Simulation summary

Task: estimate the MACE-MPA-0 (machine-learned potential) result for a Se dopant on a S site (Se<sub>S</sub>) (3-fold site) in stibnite (S<sub>3</sub>Sb<sub>2</sub>) (1 in 24) (remark: doubtful: it includes the strain energy of another functional's geometry).
Answer: substitutional energy 0.03 eV

Task: estimate the r²SCAN result for Cu5Au6In in P2/m.
Answer: abs. cross section per particle volume (small sphere in water, 400–700 nm) 28 μm²/μm³ and abs. cross section per particle volume (small sphere in water, 700–1350 nm) 1.1 μm²/μm³

Q: What does WC give for ScZrRuCo in F-43m (on the lattice of ScZrRuIr) (remark: doubtful)?
A: The average band velocity magnitude at E<sub>F</sub> is 3.734 10⁵ m/s.

Task: estimate the r²SCAN+rVV10 result for cuprite Cu<sub>2</sub>O (110) on top of rhombohedral TlBiS<sub>2</sub> (10-14).
Answer: minimum interfacial distance 2.13 Å

Q: What does r²SCAN give for O<sub>3</sub>SiSr in Pna2<sub>1</sub>, orthorhombic (at 300 K)?
A: The median v<sub>g</sub> of heat-carrying phonons along the κ<sub>max</sub> direction is 2.6 km s⁻¹ and the median lifetime of heat-carrying phonons along the direction of highest thermal conductivity is 9.2 ps.

Q: What does r²SCAN give for V2MoMn3B4 in Amm2?
A: The electronic density of states at the Fermi level N(E<sub>F</sub>) is 0.39 per eV per atom.

Task: estimate the r²SCAN+D3(BJ) result for SnGeO4 in Cmmm (+3% biaxial strain in the (001) plane, other dimensions held).
Answer: calculated lowest direct band-gap energy E<sub>dir</sub> 1.163 eV

Task: estimate the r²SCAN result for intermetallic Mg<sub>8</sub>PtSn<sub>2</sub> in Immm, orthorhombic.
Answer: bare intraband plasma frequency ħω_p 4.19 eV, unscreened plasma energy (minimum over polarisation directions) 3.54 eV, lowest volume plasmon energy E<sub>p</sub> 12.34 eV, −ε<sub>1</sub>/ε<sub>2</sub> at 633 nm 0.07, fraction of incident sunlight absorbed by an opaque specimen 35 % and daylight transmission at 10 nm thickness 10 %

Q: What does r²SCAN give for the (201) surface of YBe2B4O8(BO3) in Pna21?
A: The surface energy σ is 1.13 J/m^2.

Q: What does r²SCAN give for Ag<sub>2</sub>GeIn<sub>2</sub>O<sub>6</sub> in C2/m, monoclinic (at 600 K)?
A: The third-order force as a percentage of the second-order force for classical thermal displacements is 22, the percentage contribution of four-phonon processes to the scattering of heat-carrying phonons is 20 and the 100 × κ<sub>C</sub>/(κ<sub>P</sub> + κ<sub>C</sub>) is 9.

Task: estimate the r²SCAN result for Nb2CrMn in P4/mmm.
Answer: abs. cross section per particle volume (small sphere in water, 400–700 nm) 7.8 μm²/μm³ and abs. cross section per particle volume (small sphere in water, 700–1350 nm) 4.2 μm²/μm³

Task: estimate the r²SCAN+rVV10 result for the Ag (111)–monolayer GaSe interface.
Answer: unrelaxed W<sub>sep</sub> 0.503 J/m^2, interfacial spacing 2.87 Å, WF of the contact 4.54 eV and shift of the vacuum level caused by the 2D overlayer -0.595 eV

Task: estimate the r²SCAN result for VMo3N4 in P63mc.
Answer: G-modulus 187 GPa and elastic modulus (E) 466 GPa

Q: What does HSE06 give for Na<sub>3</sub>Mg<sub>2</sub>PaTe<sub>6</sub> (sodium magnesium protactinium telluride) in C2/m, monoclinic?
A: The calculated band gap E<sub>g</sub> is 2.06 eV.

Task: estimate the r²SCAN+rVV10 result for C<sub>2</sub>H<sub>5</sub>Cl<sub>5</sub>GaP<sub>5</sub> in P2<sub>1</sub>/c, monoclinic.
Answer: cell volume per atom 18.9 Å^3/atom

Q: What does r²SCAN+rVV10 give for an isolated sheet of ordered W<sub>0.5</sub>Mo<sub>0.5</sub>Te<sub>2</sub> in Cmm2, orthorhombic (3 layers) (remark: doubtful)?
A: The effective mass of electrons is 0.42 m_0.

Q: What does PET-OMat-S (machine-learned potential) give for intermetallic Lu<sub>3</sub>HfPd<sub>4</sub> in Cm, monoclinic?
A: The lowest zone-center optical phonon frequency (negative if imaginary) is 48.60 cm^-1.

Q: What does PBEsol give for Ba<sub>2</sub>Cu<sub>3</sub>BiO<sub>6</sub> (barium copper bismuth oxide) in P4/mmm, tetragonal?
A: The c<sub>33</sub> is 118.5 GPa, the c<sub>44</sub> is 24.30 GPa, the isotropic Poisson ratio (VRH) is 0.320, the speed of sound (longitudinal, polycrystalline) is 4.536 km s⁻¹, the speed of sound (shear waves, polycrystal) is 2.333 km s⁻¹ and the θ<sub>D</sub> from elastic constants is 316.5 K.

Q: What does r²SCAN+rVV10 give for As<sub>3</sub>NaSi<sub>3</sub> in P6<sub>3</sub>/m, hexagonal?
A: The calculated band gap E<sub>g</sub> is 1.10 eV.

Q: What does r²SCAN+U give for BaLa<sub>3</sub>Ti<sub>4</sub>O<sub>12</sub> (barium lanthanum titanium oxide) in P1, triclinic?
A: The C<sub>11</sub> is 246 GPa, the C<sub>12</sub> is 123 GPa, the C<sub>13</sub> is 98.6 GPa, the C<sub>22</sub> is 293 GPa, the C<sub>23</sub> is 123 GPa and the C<sub>33</sub> is 271 GPa.

Q: What does r²SCAN+U give for LaCu<sub>3</sub>Ga<sub>4</sub>O<sub>12</sub> (lanthanum copper gallium oxide) in Im-3, cubic?
A: The formation energy from the elements is -1.79 eV per atom.

Q: What does r²SCAN give for intermetallic U<sub>2</sub>Fe<sub>2</sub>Sn in P4/mbm, tetragonal?
A: The maximum local moment m<sub>max</sub> is 2.12 μ_B and the magnetization is 0.14 T.

Q: What does r²SCAN+rVV10 with HSE06 band edges give for the ZrS<sub>3</sub>/GeH vdW heterojunction (remark: unreliable, as it has next to no gap)?
A: The conduction band offset ΔE<sub>c</sub> (positive if lower in the bottom layer) is -1.417 eV.

Task: estimate the r²SCAN result for Y2RuPd in P4/mmm.
Answer: reflectivity (450 nm) 45 %, reflectivity (550 nm) 52 %, reflectivity (633 nm) 55 % and reflectivity (650 nm) 55 %

Q: What does r²SCAN give for intermetallic BaAu<sub>2</sub>Zn in R-3m, rhombohedral?
A: The barium electric field gradient (V<sub>zz</sub>) is -9.80 ×10²¹ V/m², the Ba-site field-gradient asymmetry parameter is 0.00, the magnitude of C<sub>Q</sub>(Ba) is 55.9 MHz, the highest-frequency Ba NQR line is 28.0 MHz, the zinc electric field gradient (V<sub>zz</sub>) is 7.04 ×10²¹ V/m² and the Zn-site field-gradient asymmetry parameter is 0.00.

Q: What does HSE06 give for CsSrCuBr<sub>4</sub> (cesium strontium copper bromide) in P2<sub>1</sub>/m, monoclinic?
A: The calculated band gap E<sub>g</sub> is 4.06 eV.

Q: What does HSE06 give for CaAg2TiF8 in P2/m?
A: The electronic dielectric constant is 2.45, the refractive index is 1.57, the birefringence Δn is 0.079, the reflectance R (hν < E<sub>g</sub>) is 0.049 and the electronic polarizability is 14.1 Å³ per formula unit.

Q: What does BLYP give for LaRhO3 in Pnma?
A: The cell volume per atom is 13.3 Å^3/atom.
In the lab, it shows a volume of 12.43 Å³/atom (294 K, diffraction).

Q: What does r²SCAN+rVV10 shifted to the HSE06 gap give for La<sub>3</sub>InS<sub>6</sub> (lanthanum indium sulfide) in Cmc2<sub>1</sub>, orthorhombic?
A: The direct absorption onset at α = 1 μm⁻¹ is 3.39 eV, the calculated absorption threshold measured from the band-gap energy is 0.13 eV, the direct absorption onset at α = 10 μm⁻¹ is 3.76 eV, the direct contribution to the absorption coefficient at 589 nm is 0.00 per μm and the photovoltaic efficiency limit of a 0.5 μm film from direct optical transitions is 1.8 %.

Q: What does r²SCAN+rVV10 with HSE06 band edges give for the β-Mg<sub>2</sub>Si (111)/cubic Ge (111) heterojunction?
A: The valence band offset ΔE<sub>v</sub> (positive if lower in the substrate) is -0.599 eV and the conduction band offset ΔE<sub>c</sub> (positive if lower in the substrate) is -0.732 eV.

Task: estimate the r²SCAN+rVV10 result for B<sub>2</sub>S<sub>3</sub> in R-3c, rhombohedral.
Answer: magnitude of C<sub>Q</sub>(S) 19.6 MHz and highest-frequency S NQR line 9.84 MHz

Q: What does r²SCAN give for BaRuIrO<sub>6</sub> (barium ruthenium iridium oxide) in P312, trigonal?
A: The E_above_hull is 14 meV/atom, the E<sub>coh</sub> is 5.15 eV per atom, the D<sub>calc</sub> is 6.46 g/cc and the energy of formation including the spin-orbit interaction is -1.544 eV per atom.